orthorhombic Zr3C (Immm, orthorhombic) | DFT-PBEsol | volume 18.6 Å³/atom
orthorhombic SiC (Pnnm, orthorhombic), at 3 GPa | PET-OMAD-S (machine-learned potential) | volume 10.6 Å³/atom [lab value: SiC (24-layer polytype, R3m) at ambient pressure: volume 10.37 Å³/atom (diffraction)]